Calculated properties

Formula, Space group, Case, Theory, Remark, Calculated VBM–CBM gap [eV], measured
NiSb₄Te₇, P-3m1, 8 GPa, WC, -, 0.00, -
C₁₄H₁₂CuN₈S₂, C2/c, -, HSE06 hybrid DFT, -, 3.25, -
AlFeRuTa, F-43m, -, HSE06 hybrid DFT, -, 1.19, -
ordered Ba₀.₅Ca₀.₅Se, R-3m, -, HSE06 hybrid DFT, -, 2.70, -
Pb2HgZnSe4, Pm, -, r2SCAN meta-GGA, -, 1.14, -
FeNd₃O₆, Cmc2₁, -, HSE06 hybrid DFT, 4f levels left out, 4.27, -
C₅H₉CdClN₂S₃, P-1, -, HSE06 hybrid DFT, -, 4.91, -
NiO₆RuSr, P312, -, DFT (PBEsol), -, 0.00, -
GaN₄PZn₂, I-4, -, DFT (PBEsol), -, 2.45, -
Sc3TeS2, P-3m1, -2.25% biaxial strain in the (0001) plane, r2SCAN+D3(BJ), -, 0.00, -
Nb₆TiZr₂, Fmmm, 6 GPa, r2SCAN+D3(BJ), -, 0.00, -
AlO₃Sr, Pm-3m, -, PBEsol+SOC, -, 0.00, -
SnB4O7, Pmn21, -, HSE06 hybrid DFT, -, 4.80, -
NiSiW, Pnma, "(001) face, slab thickness = 3.5 Å", HSE06 hybrid DFT, -, 0.00, -
AsCuPd, P4/nmm, lattice parameters set to RhPdAs values, HISS, -, 0.00, -
Co₂InMnN, P4/mmm, +1.6% strain applied along the [001] axis, HSE06 hybrid DFT, -, 0.00, -
Cr₄Mo₃, C2/m, lattice parameters set to Ti₄Mo₃ values, r2SCAN-L, -, 0.00, -
Li₂Rb₂S₄Zr, P1, -, optB88-vdW, -, 0.69, -
Ba3MoO6, P21/c, -, HSE06 hybrid DFT, -, 3.52, -
Mg₁₂Sc, I4/mmm, -, r2SCAN meta-GGA, -, 0.00, -
GeTe₃, Pmm2, -, HSE06 hybrid DFT, -, 0.00, -
AgInSSe, I2₁2₁2₁, -, DFT (PBEsol), doubtful: the gap is so narrow that the bands may be crossed or inverted, 0.07, -
C₁₅H₁₉NO₃S, P-1, -, HSE06 hybrid DFT, -, 4.76, -
AlCNSi, P3m1, -, DFT (PBEsol), -, 3.26, -
AuPSe₄, P-1, -, PBE0-1/3, -, 2.82, -
Na3Tm2ScSe6, C2/m, -, r2SCAN meta-GGA, 4f levels left out, 2.02, -
Ga7NP3As3, R3m, at 3 GPa, HSE06 hybrid DFT, -, 0.00, -
Lu₂O₆S₇Th₂Zn₆, P-4m2, -, r2SCAN meta-GGA, -, 2.83, -
IO₂PbSb, Cmcm, -, HSE06 hybrid DFT, -, 2.54, "IO2PbSb (alloy, I4/mmm): band gap 2.48 eV (UV/Vis diffuse reflectance)"
Sc8CSe3S4, R-3m, -, HSE06 hybrid DFT, -, 0.00, -
Cs₃HoSe₆Tm₂, C2/m, -, HSE06 hybrid DFT, 4f levels left out, 2.57, -
Pb₇Tl₂, P-31m, -, r2SCAN meta-GGA, -, 0.00, -